Simulation summary

Task: estimate the r2SCAN+rVV10 result for Rb2PrTmS4 (space group P2/m).
Answer: electron effective mass 0.57 electron masses

Q: What does r2SCAN+rVV10 give for Mn2VSe3 (space group P21/m, No. 11)?
A: The formation energy is -0.79 eV per atom.

Task: estimate the PBEsol+DMFT result for Mn3Si (space group Fm-3m) (-0.5% uniaxial strain along [111]).
Answer: calculated band gap 0.00 eV
In the lab, unstrained Mn3Si (Fm-3m) shows a band gap of 0 eV (a metal, no gap).

Task: estimate the r2SCAN+rVV10 result for BiIn3Te2 (space group I4/mmm, No. 139).
Answer: electrons per atom (filled shells, Bi 6s) 1.7, band centre from the Fermi level (filled shells, Bi 6s) -10.86 eV, electrons per atom (filled shells, Bi 6p) 3.3, band centre from the Fermi level (filled shells, Bi 6p) -2.67 eV, electrons per atom (filled shells, In 5s) 1.4 and band centre from the Fermi level (filled shells, In 5s) -4.95 eV

Q: What does r2SCAN with HSE06 band edges give for the point defect N_O in La2YRhO6 (space group P21/c, No. 14) (4e (0.37, 0.21, 0.06))?
A: The emission width at 300 K (electron capture at charge 0) is 0.56 eV.

Task: estimate the r2SCAN+rVV10 result for C13H16ClNOS (space group P-1).
Answer: electron effective mass 15.00 electron masses

Task: estimate the r2SCAN result for BaSrF4 (space group I41/amd).
Answer: electrons per atom (filled shells, Ba 5p) 5.9, band centre from the valence band top (filled shells, Ba 5p) -8.04 eV, electrons per atom (filled shells, F 2p) 5.8 and band centre from the valence band top (filled shells, F 2p) -0.75 eV

Task: estimate the r2SCAN result for NiRhPt2 (space group I4/mmm, No. 139).
Answer: site moments (Ni) 0.98 μB, site moments (Rh) 0.91 μB and site moments (Pt) 0.37 μB

Task: estimate the r2SCAN result for NbPdBi (space group I4/mmm, No. 139).
Answer: permittivity at 633 nm (ε1) -2.1 and permittivity at 633 nm (ε2) 15

Task: estimate the r2SCAN+U+rVV10 result for Co4(C2O4)(PO4)2·2H2O (space group P21/c).
Answer: nearest neighbours (H–O) 0.98 Å, nearest neighbours (C–O) 1.25 Å, nearest neighbours (P–O) 1.53 Å and nearest neighbours (Co–O) 2.01 Å

Task: estimate the r2SCAN result for AgMnCrS4 (space group Imma) (at 300 K) (remark: metallic, and in good metals electrons carry most of the heat; the lattice part leaves out scattering by electrons, so may be too high).
Answer: lattice thermal conductivity (a) 5.1 W/(m K), lattice thermal conductivity (b) 6.2 W/(m K) and lattice thermal conductivity (c) 5.7 W/(m K)

Q: What does r2SCAN give for Y3O2F5 (space group Pnma, No. 62) (temperature: 600 K)?
A: The lattice thermal conductivity within one 100 nm grain (a) is 2.0 W/(m K), the lattice thermal conductivity within one 100 nm grain (b) is 1.3 W/(m K) and the lattice thermal conductivity within one 100 nm grain (c) is 1.6 W/(m K).

Q: What does r2SCAN+rVV10 give for CdGa2Br2Cl6 (space group P-3, No. 147)?
A: The energy above hull is 36 meV/atom, the cohesive energy is 2.92 eV/atom and the density is 3.25 g/cm³.

Task: estimate the r2SCAN+rVV10 with HSE06 band edges result for the YPO4 (100)/GaS (0001) interface.
Answer: valence offset (film less substrate) -2.35 eV and conduction offset (film less substrate) 3.24 eV

Task: estimate the r2SCAN result for HfAu3Al (space group Pm-3m, No. 221).
Answer: mean Bader charge (Hf) 1.88 e, mean Bader charge (Au) -1.22 e and mean Bader charge (Al) 1.79 e

Q: What does r2SCAN with HSE06 band edges give for Er on top of Ga2AsSb (001) (remark: this method failed a lab check: a barrier's change between two contacts on one III–V crystal; this method failed a lab check: a barrier's change between two nitrides or other such compounds on Si or Ge; 4f levels left out)?
A: The electron barrier is 0.112 eV and the hole barrier is 0.299 eV.

Task: estimate the r2SCAN shifted to the HSE06 gap result for LiPr2(CN2)2F3 (space group C2/c, No. 15).
Answer: refractive index at long wavelengths 1.92, electronic permittivity 3.67, refractive index at 589 nm 1.95, birefringence at long wavelengths 0.463, birefringence at 589 nm 0.506 and Abbe number 34

Task: estimate the r2SCAN+rVV10 result for a neutral Zn vacancy in zinc-blende ZnSe (space group F-43m) (Zn-rich).
Answer: formation energy 3.67 eV

Q: What does PBEsol give for Pb3Sn2SeTe4 (space group I4mm, No. 107) (+1.2% [100] uniaxial strain)?
A: The lowest optical phonon at the zone centre (negative if imaginary) is -27.26 cm⁻¹.

Task: estimate the HSE06 result for the point defect Co_Sn in Mg6SnO8 (space group Fm-3m, No. 225) (remark: further charges may be stable; The perfect crystal gains by a distortion that a defect or a carrier set off in another calculation, so it is probably unstable at 0 K, and these numbers are for the undistorted form).
Answer: transition level above valence band (+1/0) 0.33 eV, transition level below conduction band (+1/0) 5.25 eV, transition level above valence band (0/-1) 2.13 eV, transition level below conduction band (0/-1) 3.44 eV, transition level above valence band (-1/-2) 4.58 eV and transition level below conduction band (-1/-2) 0.99 eV

Task: estimate the HSE06 result for Cs2LuScTe4 (space group R-3m) (1 + 1 superlattice).
Answer: formation energy -1.49 eV per atom

Q: What does r2SCAN+DMFT at 600 K with a fixed double counting, paramagnetic give for Sm2CrNiSi4 (space group Pmmn, No. 59) (double counting: fixed, bands: r2scan, kelvin: 600) (remark: 4f levels left out; 4f moments left out)?
A: The paramagnet's gap by DMFT is 0.0 eV, the lasting local moment by DMFT is 2.07 μB and the instantaneous local moment by DMFT is 2.8 μB.

Task: estimate the HSE06 result for the point defect F_O in delafossite AgScO2 (space group R-3m, No. 166).
Answer: transition level above valence band (+1/0) 2.91 eV, transition level below conduction band (+1/0) 0.60 eV, transition level above valence band (0/-1) 3.13 eV and transition level below conduction band (0/-1) 0.39 eV

Task: estimate the r2SCAN result for Cs2LiAuF6 (space group I4/mmm, No. 139).
Answer: lattice constant a 6.091 Å, lattice constant c 9.426 Å, density 5.543 g/cm³, mean distance to the nearest neighbour 2.133 Å, shortest distance from Au to its first shell of neighbours 1.940 Å and longest distance from Au to its first shell of neighbours 1.940 Å

Task: estimate the PET-OMat-S+D3(BJ) (machine-learned potential) result for Hg3SSe2 (space group Cmc21, No. 36) (remark: without LO-TO splitting).
Answer: highest zone-center phonon 255 cm⁻¹

Q: What does r2SCAN give for CaRh2O4 (space group Pnma, No. 62)?
A: The formation energy is -1.67 eV per atom.

Q: What does r2SCAN+rVV10 give for CaFe4Sb12 (space group Im-3, No. 204) (remark: in its own antiferromagnetic order)?
A: The magnetic moment is 0.00 μB per atom.

Task: estimate the r2SCAN result for melt-quenched amorphous 90.5Ta2O5·9.5SiO2 (remark: a learned potential made the glass).
Answer: static dielectric constant 16.5

Q: What does r2SCAN with HSE06 band edges give for the point defect N_O in BaHfSi3O9 (space group P-6c2, No. 188) (Wyckoff site 6k, x = 0.42, y = 0.28, z = 0.25, growth conditions minimizing the defect formation energy) (remark: further charges may be stable)?
A: The formation energy with Fermi level at valence band top (charge 0) is 2.21 eV and the formation energy with Fermi level at valence band top (charge -1) is 4.78 eV.

Q: What does PBEsol give for the (010) surface of Ba2GaSnAs (space group P21/m) (9.2 Å film)?
A: The surface energy is 0.67 J/m².

Task: estimate the r2SCAN result for YCuPb (space group P63/mmc, No. 194).
Answer: elastic constant C33 83.93 GPa, elastic constant C44 50.62 GPa, Poisson's ratio (Hill average) 0.252, longitudinal speed of sound in a polycrystal 3.909 km/s, transverse speed of sound in a polycrystal 2.252 km/s and elastic Debye temperature 263.2 K

Q: What does r2SCAN give for KBa2PaO5 (space group Immm, No. 71)?
A: The electrons per atom (filled shells, K 3p) is 6.0, the band centre from the valence band top (filled shells, K 3p) is -13.49 eV, the electrons per atom (filled shells, Ba 5p) is 5.9, the band centre from the valence band top (filled shells, Ba 5p) is -10.99 eV, the electrons per atom (filled shells, Pa 6d) is 1.7 and the band centre from the valence band top (filled shells, Pa 6d) is -2.69 eV.